At the rev-vdW-DF2 level, a 2D form of Ga<sub>5</sub>InTe<sub>6</sub> (Cm, No. 8) (1 monolayer) shows an energy of cleavage of 0.27 J m⁻².
According to r2SCAN meta-GGA, Mo<sub>3</sub>U<sub>2</sub>Ge<sub>4</sub> (P2<sub>1</sub>/c, No. 14) has a crystallographic density D<sub>x</sub> of 10.81 g/cm^3, an energy above the convex hull of competing phases of 4 meV/atom, an atomization energy per atom of 5.14 eV per atom and a density of states at the Fermi level of 0.72 per eV per atom.
At the DFT (PBEsol) level, InP (uniaxial [111] strain of -1.5%) shows an E<sub>strain</sub> of 2.023 meV/atom and a uniaxial stress σ (positive in tension) of -1.597 GPa.
According to r2SCAN meta-GGA, MnNa<sub>2</sub>S<sub>6</sub> (R-3, No. 148) has a crystallographic density D<sub>x</sub> of 2.71 g/cm^3, an energy above the convex hull of competing phases of 65 meV/atom and an atomization energy per atom of 3.25 eV per atom.
According to DFT (PBE), Be<sub>2</sub>Pt<sub>2</sub>Ba (I4/mmm, No. 139) has a mean atomic volume of 18.5 A^3/atom.
At the DFT (PBEsol) level, TaP (I4<sub>1</sub>md, No. 109) (+2.25% [100]/[001] shear strain) shows a frequency of the lowest Γ-point optical mode (negative values denote imaginary frequencies) of 143.8 cm⁻¹.
In experiments on Cr2F5 (C2/c), the ordered moment is 3.59 μB (for Cr, 2 K, neutron powder diffraction). At the DFT (PBE) level, Cr<sub>2</sub>F<sub>5</sub> (P-1, No. 2) shows a largest site-resolved magnetic moment of 2.65 μ_B, a saturation magnetisation μ_0M_s of 0.00 T and a FM stabilisation energy against the most favourable competing order of -138 meV per magnetic atom.
At the r2SCAN meta-GGA level, UCrS<sub>3</sub> (Pnma, No. 62) shows a theoretical VBM–CBM gap of 0.00 eV.